We ran r2SCAN+D3(BJ)-ATM on Zr2SSeTe2 (P3m1) (ε_[11-20] = +1%, uniaxial) and found that its V/N is 28 Å³/atom.
We ran GFN1-xTB (tight binding) on Ga5Al2NAs6 (R3m) and found that its V/N is 22 Å³/atom.
We ran PBEsol on TiNi5 (Cmmm) (-1.5% biaxial strain in the (001) plane) and found that its V/N is 11 Å³/atom.
When ordered GaTe0.5Se0.5 (R3m) (-1.5% biaxial strain parallel to (0001)) is calculated with LDA, the V/N is 26 Å³/atom.
We ran r2SCAN on RhPd2In3 (P4/mmm) and found that its V/N is 17 Å³/atom.
We ran r2SCAN on Mo2RuB2 (P4/mnc) and found that its V/N is 11 Å³/atom.
We ran MACE-MPA-0 (machine-learned potential) on ordered Cd0.5Zn0.5S (Cm) and found that its V/N is 23 Å³/atom.
When Pt7Ni (Fm-3m) (NSP calculation) is calculated with AM05, the V/N is 14 Å³/atom.
We ran r2SCAN+rVV10 on SrYAgTe3 (Cmcm) and found that its V/N is 31 Å³/atom.
We ran PBEsol on Zn2Hg4STe5 (P3m1) and found that its V/N is 31 Å³/atom.
We ran BEEF-vdW on Sc4PAsBiSb (P2/m) and found that its V/N is 23 Å³/atom.
We ran rVV10 on VNO2F6 (Cmmm) (at 4 GPa) (remark: doubtful: it relaxed to a cell whose proportions differ from the given one's by over 8%) and found that its V/N is 11 Å³/atom.
When Ca3Pd2Pb2 (Pbcm) is calculated with r2SCAN, the V/N is 26 Å³/atom.
When In2Au4BiSb (Amm2) (1/1 superlattice) is calculated with BEEF-vdW, the V/N is 24 Å³/atom.
In the lab, ZrTe (P-6m2) shows a volume of 23.68 Å³/atom (diffraction). When zirconium monotelluride (I4_1md) is calculated with r2SCAN (remark: doubtful), the V/N is 24 Å³/atom.
We ran PET-OMat-S (machine-learned potential) on CsCoS2 (Immm) (remark: doubtful: it relaxed to a cell whose proportions differ from the given one's by over 8%) and found that its V/N is 29 Å³/atom.
We ran r2SCAN+U+rVV10 on RbCoInCl6 (C2) and found that its V/N is 29 Å³/atom.
We ran r2SCAN on MgRhCuAu (F-43m) and found that its V/N is 14 Å³/atom.
In experiments on La3S4 (I-43d), the volume is 23.52 Å³/atom (diffraction). When Th3P4-type La3S4 is calculated with r2SCAN, the V/N is 24 Å³/atom.
When Rb2CuPdF6 (I4/mmm) is calculated with r2SCAN+U, the V/N is 15 Å³/atom.
When K3TlCe2S6 (C2/m) is calculated with r2SCAN+rVV10, the V/N is 28 Å³/atom.
We ran BEEF-vdW on ZrSnS2Se2 (Pm) and found that its V/N is 28 Å³/atom.
We ran HSE06 on Nb8Ag (I4/mmm) (+1% biaxial strain parallel to (001)) and found that its V/N is 18 Å³/atom.
When Mn9Co4Ga11 (Cm) is calculated with r2SCAN, the V/N is 14 Å³/atom.
We ran PBEsol on Mg3PbSe2Te2 (Fmm2) and found that its V/N is 32 Å³/atom.
We ran MACE-MPA-0+D3(BJ) (machine-learned potential) on C12H10Cl2ZnN2O4 (P-1) (remark: doubtful: it relaxed to a cell whose proportions differ from the given one's by over 8%) and found that its V/N is 11 Å³/atom.
When Tb6AuTe5 (C2/m) is calculated with r2SCAN, the V/N is 29 Å³/atom.
When Rb3KPd2As2 (Pm) is calculated with r2SCAN+rVV10, the V/N is 29 Å³/atom.
We ran WC on LiLaS2 (P-3m1) and found that its V/N is 23 Å³/atom.
Measurements on ZrC (Fm-3m) find a volume of 12.98 Å³/atom (298 K, diffraction). We ran HSE06 on rock-salt zirconium(IV) carbide (Fm-3m) and found that its V/N is 13 Å³/atom.
We ran PBEsol on FeS2I (C2/m) (+4.5% biaxial strain in the (001) plane) and found that its V/N is 21 Å³/atom.
We ran LDA on Cs2KRbAu2P2 (Pm) and found that its V/N is 30 Å³/atom.